- pentahydroborite (CaB2O(OH)6·2H2O), (100) surface, terminated by half a plane of H, with O, H, half a plane of H and H beneath, from the bulk band edges: r²SCAN+rVV10 VBM depth below vacuum 6.8 eV
- Ag3 S1 Se3 V1(02-21) surface in R3m, terminated by 3 Ag, with Se beneath, from the bulk band edges: r²SCAN+rVV10 VBM depth below vacuum 5.9 eV
- S3 Se1 W2(0001) surface in P-6m2, S-terminated, with W, S and Se beneath, from the bulk band edges: HSE06 hybrid DFT VBM depth below vacuum 5.4 eV
- Ba4Bi2O in I4mm, (110) surface, ending in half a plane of Ba over Ba2Bi2O, from the bulk band edges: HSE06 hybrid DFT VBM depth below vacuum 2.4 eV
- Ga1 Sb1(11-20) surface in R-3m, d_slab = 8.7 Å: DFT-LDA VBM depth below vacuum 4.7 eV; vs observed: Ga1 Sb1 (F-43m): surface ionisation energy = 4.8 eV (photoemission threshold)
- Ag1 Dy1 Se2(011) surface in P2_12_12_1, Ag-terminated, with Se beneath, from the bulk band edges: HSE06 hybrid DFT (remark: 4f levels left out) VBM depth below vacuum 5.8 eV
- delafossite CuInO2 in R-3m, (11-20) surface, ending in CuInO2 over CuInO2, from the bulk band edges: HSE06 hybrid DFT VBM depth below vacuum 5.0 eV
- Ba1 Sb1 Tl1(11-20) surface in P6_3mc, d_slab = 9.7 Å: vdW-DF3-opt2 VBM depth below vacuum 3.7 eV
- N2 Se1 Th2(01-11) surface in P-3m1: r2SCAN meta-GGA VBM depth below vacuum 4.7 eV
- LiSrP3O9 in P-1, (010) surface, ending in O over O, O and P, from the bulk band edges: r2SCAN meta-GGA VBM depth below vacuum 8.7 eV
- rhombohedral Sb2Se3 in R-3m, (01-111) surface, ending in Se (out of SbSe) over Sb (out of SbSe) and Se, from the bulk band edges: r²SCAN+rVV10 VBM depth below vacuum 4.7 eV; vs observed: Sb2Se3 (orthorhombic, Pbnm setting, Pnma): surface ionisation energy = 5.13 eV ((100) face, XPS valence band edge and secondary electron cut-off)
- BiSc2IrO8 in Cmmm, (100) surface, ending in O over O, from the bulk band edges: r2SCAN meta-GGA VBM depth below vacuum 6.7 eV
- Hg1 Te5 Zn4(100) surface in Imm2, d_slab = 8.7 Å: vdW-DF3-opt1 VBM depth below vacuum 5.3 eV
- As2 Cd2 Sr1(10-12) surface in P-3m1, terminated by half a plane of Sr, with Cd beneath, from the bulk band edges: HSE06 hybrid DFT VBM depth below vacuum 3.5 eV
- Ge3 Si13(1-23) surface in P1, GeSi7-terminated, with Ge2Si6 beneath, from the bulk band edges: r2SCAN meta-GGA VBM depth below vacuum 5.1 eV
- Zn5SSe2Te2 in I-4m2, (100) surface, 4.1 Å film: HISS+SOC VBM depth below vacuum 5.9 eV